DFT results

| compound | symmetry | theory | result | measured |
|---|---|---|---|---|
| monoclinic K3GdAt6 | #5 | r2SCAN+rVV10 | μ_0M_s 0.17 T | - |
| tetragonal Mn2Ga5 | #127 | DFT-r2SCAN | μ_0M_s 0.58 T; spin polarization at the Fermi level 27 % | saturation moment per atom = 0.3871 μB (magnetisation measurement) |